Calculated properties

- Al8CaMn4 (I4/mmm, No. 139): r2SCAN formation enthalpy -0.29 eV atom⁻¹
- SiO2 (P21): r2SCAN+rVV10 lowest zone-centre optical mode frequency 39 cm-1, highest Γ-point phonon frequency including LO–TO splitting 1235 cm-1
- marcasite-type CuSe2: PBEsol theoretical electronic band gap 0.00 eV [measured: CuSe2 (Pa-3): band gap = 0 eV (a metal, no gap)]
- BaCuP (P-6m2, No. 187): r2SCAN+rVV10 V/N 22.9 Å³ per atom
- TlFeSbCl6 (P-1): r2SCAN+rVV10 ρ 3.90 g/cm3, E_hull (compound itself excluded from the hull) 33 meV/atom, cohesive energy 3.12 eV atom⁻¹
- scheelite GeO4Zr(001), film 5.3 angstroms in thickness: PBEsol theoretical electronic band gap 3.62 eV
- AgNbO3 (R-3): r2SCAN ρ 6.12 g/cm3, cohesive energy 5.65 eV atom⁻¹ [measured: AgNbO3 (phase not stated): density = 6.8 g/cm³ (theoretical (X-ray) density)]
- NaPd2S3 (P-3m1, No. 164): r2SCAN+rVV10 V/N 19.8 Å³ per atom
- delta′-NNb(10-10), film 10.3 angstroms in thickness: PBEsol (remark: doubtful: it includes the strain energy of another functional's geometry) E_surf 2.54 J/m²
- LiMoF4 (P-1): r2SCAN formation enthalpy -2.80 eV atom⁻¹
- Fe2O7V2 (P-1, No. 2): r2SCAN ρ 4.84 g/cm3, E_hull (compound itself excluded from the hull) 34 meV/atom, cohesive energy 5.68 eV atom⁻¹, total DOS at the Fermi energy 0.26 per eV per atom
- Li2N2Si (I4/mmm, No. 139): PET-MAD-S 1.6 (machine-learned potential) elastic stiffness coefficient c11 63.94 GPa, elastic stiffness coefficient c12 19.04 GPa, elastic stiffness coefficient c13 35.04 GPa, elastic stiffness coefficient c33 149.9 GPa, elastic stiffness coefficient c44 -3.17 GPa
- HgS2Tl2 (Pbam, No. 55): r2SCAN+rVV10 effective hole mass m_h* along the direction of largest mass 2.77 m₀, energy separation between the highest and second-highest valence bands at the VBM k-point 0.33 eV, smallest splitting between the lowest and next conduction bands near the conduction band minimum 0.15 eV, minimum splitting between the top two valence bands near the VBM 0.23 eV, average effective mass of the heavier carrier 1.29 m₀
- CdTe, under biaxial strain of +0.75% in the (111) plane: LDA V/N 33.4 Å³ per atom [measured: unstrained CdTe (F-43m): volume = 34.01 Å³/atom (diffraction)]
- imiterite (Ag2HgS2) (P21/c, No. 14): PBE ρ 7.49 g/cm3, E_hull (compound itself excluded from the hull) 33 meV/atom, cohesive energy 2.34 eV atom⁻¹ [measured: density = 7.846 g/cm³ (imiterite, calculated from cell, X-ray)]
- Cu2SnBr6 (R-3): vdW-DF3-opt2 magnetization M 0.00 Bohr magnetons per atom